First-principles data

RbHoS2 in R-3m by r2SCAN+rVV10 → nearest-neighbour bond length d(Ho–S) 2.74 Å, nearest-neighbour bond length d(Rb–S) 3.29 Å
Sr2Ti2O5 in C2/m by r2SCAN+U → DOS at EF 0.11 per eV per atom
Ag3TaI2F6 in C2/m by r²SCAN → VB1–VB2 splitting 0.25 eV
Li2Sn(OH)6 in P21/c, p-type carriers by HSE06 + SOC (remark: The holes are so heavy that they may hop rather than move in bands, which the calculation assumes) → Seebeck coefficient (1e+18 cm⁻³ doping, 900 K) 853 uV/K, Seebeck coefficient (1e+19 cm⁻³ doping, 900 K) 654 uV/K, Seebeck coefficient (1e+20 cm⁻³ doping, 900 K) 456 uV/K, Seebeck coefficient (1e+21 cm⁻³ doping, 900 K) 260 uV/K
Ca2Sn2Se5 in Cmc21, 119Sn Mössbauer effect by r2SCAN+rVV10 → site-averaged isomer shift δIS (CaSnO3 or SnO2 reference) 2.67 mm/s
beta-Co2As2O7 in C2/m by r2SCAN+rVV10 (remark: doubtful) → orientationally averaged effective hole mass (harmonic average) 4.700 mₑ
ordered Mg0.2Cd0.4Zn0.4O in I-4m2, (001) biaxial strain, ε = -0.8% by SCAN+rVV10 → computed smallest direct gap 0.711 eV
Ba3In in P63/mmc by r²SCAN → nearest-neighbour bond length d(Ba–In) 3.76 Å
GaSeCl in P21/m by DD-PBE0 → computed bandgap 3.7 eV
Mn2WSi (110) in Fm-3m, spin polarization neglected by r²SCAN → E_surf 3.1 J/m^2
BeMg3S4 in I-42m, constrained to the BeCd3S4 lattice by HSE03 → effective mass of electrons 0.26 mₑ
ordered Cd0.5Zn0.5S0.5Se0.5 in R3m, neutral S vacancy (V_S) (site 3 of 4), 48-atom simulation cell by r²SCAN → computed largest gap near EF 1.084 eV, computed energy separation between the highest filled and lowest empty states 1.084 eV [experiment: Cd0.5Zn0.5S0.5Se0.5 (wurtzite, P63mc): band gap 2.45 eV (film, 300 K, optical transmission)]
ferberite (FeWO4) by MVS → power reflection coefficient at 589 nm 11.01 %, optical constant n at 589 nm 1.965, 589 nm extinction coefficient 0.203, optical constant n at 193 nm 1.801, 193 nm extinction coefficient 1.258 [experiment: refractive index 2.305 (ferberite, single listed value for biaxial crystal)]
Ca5Ge2P6 in Pbam by r2SCAN shifted to the HSE06 gap → real part of the refractive index for E ∥ a at 589 nm 3.56, n (E ∥ b, λ = 589 nm) 3.61, RI at 589 nm (along c) 3.38
Bi2In2Sb2Te9 in Cm, 2D sheet, 1-layer-thick film by MS1 (remark: doubtful: it includes the strain energy of another functional's geometry) → E_form -0.2 eV per atom
Ba2MnReO6 in I4/mmm, neutral O vacancy (site 1 of 2), 30-atom cell, from the pure elements by PBEsol (remark: doubtful) → E_f 4.5 eV
YAlO3 (001)–Ir (111) interface by r2SCAN+rVV10 (remark: this method failed a lab check: a work of adhesion's change between two substrates) → reversible work per unit area to separate the interface into two free surfaces 1.67 J/m^2, effective work of adhesion min(W_sep, 2γ_metal) 1.67 J/m^2, contact angle (CA) 115 deg
Ca5ScIn6 in Immm by r²SCAN (remark: metallic, and in good metals electrons carry most of the heat) → Pugh's ratio B/G 1.78, longitudinal sound velocity vL 3.93 km/s, shear sound velocity 2.23 km/s, Debye sound velocity vD 2.48 km/s, Debye characteristic temperature 246 K, minimum phonon thermal conductivity 0.52 W/m-K
TiVO4(NO3) in P21/m by r2SCAN+rVV10 → E_form -1.9 eV per atom
BaPt2GeBi (100) in P21/m, d_slab = 9.5 Å by r2SCAN+SOC → N(E) within ~0.2 eV of EF 0.529 states/eV per atom
Ba3Ca2Si2N6 in C2/c, N on Si's site, in the growth that favours it most by r2SCAN with HSE06 band edges → formation energy at the VBM for charge state +1 2.80 eV, formation energy at the VBM for charge state -1 5.71 eV, formation energy at the VBM for charge state -2 8.25 eV, formation energy at the VBM for charge state -3 11.22 eV
scheelite-type KIO4, H interstitial (H_i), equilibrated with the crystal's decomposition phases by r2SCAN with HSE06 band edges → formation energy at the VBM for charge state +1 -1.57 eV, formation energy at the VBM for charge state 0 1.22 eV, formation energy at the VBM for charge state -1 4.06 eV
TiTa3Nb3 in P21/m by r²SCAN → absorption cross section per unit volume of a small sphere in water from 400 to 700 nm 17 μm²/μm³, absorption cross section per unit volume of a small sphere in water from 700 to 1350 nm 3.6 μm²/μm³
ordered Cd0.5Zn0.5Te in Cm by r2SCAN and r2SCAN+rVV10 → εs 10
Tl2PaCl7 in C2/c by r2SCAN+rVV10 → computed SOC-corrected minimum direct gap 2.02 eV
amorphous In64Ge30Sn6 oxide by r2SCAN+rVV10 (remark: a learned potential made the glass) → harmonic specific heat at 100 K 0.175 J g⁻¹ K⁻¹, harmonic specific heat at 150 K 0.253 J g⁻¹ K⁻¹, harmonic specific heat at 200 K 0.314 J g⁻¹ K⁻¹, harmonic specific heat at 250 K 0.359 J g⁻¹ K⁻¹, harmonic specific heat at room temperature 0.393 J g⁻¹ K⁻¹, harmonic specific heat at 400 K 0.436 J g⁻¹ K⁻¹
K3Ce2YO6 in C2/m by r2SCAN+U → nearest-neighbour bond length d(Y–O) 2.32 Å, nearest-neighbour bond length d(Ce–O) 2.42 Å, nearest-neighbour bond length d(K–O) 2.79 Å
HoNiGe3 in Cmmm by r²SCAN → unscreened Drude plasma energy 4.22 eV, minimum unscreened plasma energy over polarizations 2.55 eV, lowest bulk plasmon energy 16.70 eV, total solar absorptance of an opaque surface 44 %, daylight transmittance of a 10 nm film 21 %, spectral width of the indefinite-permittivity range 0.00 eV
α-Ti in P63/mmc, [11-20] axis strained uniaxially by -0.5% by LDA → N(E) within ~0.2 eV of EF 1.219 states/eV per atom, Fermi-surface average of vF 2.564 10⁵ m/s, E_strained − E_unstrained 0.154 meV atom⁻¹, uniaxial stress σ (positive in tension) -0.445 GPa
ZnPtPuO6 in P-31c by r2SCAN shifted to the HSE06 gap → refractive index in the long-wavelength limit 2.62, high-frequency relative permittivity 6.85, optical constant n at 589 nm 3.01, static electronic birefringence 0.424, birefringence (λ = 589 nm) 0.745, photon energy at which the direct absorption coefficient reaches 1 μm⁻¹ 2.26 eV
A15 Mo by r²SCAN → E_form 0.1 eV per atom
MnVS3 in P21/m by r²SCAN → absorption length at 30.4 nm (TDDFT) 63.3 nm, absorption length at 58.4 nm (TDDFT) 10.3 nm, TDDFT reflectance at 30.4 nm 0.18 %, TDDFT reflectance at 58.4 nm 22.2 %